With B3LYP, we obtain for cubic Laves phase Co2Ta (remark: in its own antiferromagnetic order) a net magnetic moment μ of 0.00 μB/atom.
With r²SCAN+U+rVV10, we obtain for Cu2AuCl6 (space group C2/c) a net magnetic moment μ of 0.11 μB/atom.
Calculations on CdAg2GeTe4 (space group No. 82) with HSEsol yield a net magnetic moment μ of 0.00 μB/atom.
With r2SCAN, we obtain for LaCa3O4 (space group No. 12) a net magnetic moment μ of 0.00 μB/atom.
With r2SCAN, we obtain for PdAgLi2F6 (space group No. 1) a net magnetic moment μ of 0.00 μB/atom.
Calculations on HgAs2 (space group No. 14) with r2SCAN yield a net magnetic moment μ of 0.00 μB/atom.
With r2SCAN, we obtain for TiCa7N6 (space group No. 72) a net magnetic moment μ of 0.00 μB/atom.
Calculations on Mg2As2O7 (space group No. 14) with r2SCAN yield a net magnetic moment μ of 0.00 μB/atom.
With r²SCAN+U, we obtain for La2Co2O5 (space group Pnma) a net magnetic moment μ of 0.00 μB/atom.
Calculations on Mn5N (space group No. 187) with PBEsol yield a net magnetic moment μ of 0.00 μB/atom. Experiment gives Mn4N0.8 (alloy, Pm-3m) a saturation moment per atom of 0.09375 μB (77 K, Faraday balance).
With r2SCAN, we obtain for FeLiAs (space group No. 129) a net magnetic moment μ of 0.00 μB/atom.
Calculations on Cd3Zn3NiMn (space group No. 38) with PBEsol yield a net magnetic moment μ of 0.41 μB/atom.
Calculations on Gd3NbO7 (space group C2221) (at 15 GPa) with r2SCAN yield a net magnetic moment μ of 1.91 μB/atom.
With rVV10, we obtain for Os2Fe4GaSn (space group Amm2) (-1.2% biaxial strain in the (010) plane) a net magnetic moment μ of 1.12 μB/atom.
With LDA, we obtain for VO2 (space group No. 225) a net magnetic moment μ of 0.33 μB/atom.
Calculations on CoW2Mo (space group No. 40) with HSE12s yield a net magnetic moment μ of 0.75 μB/atom.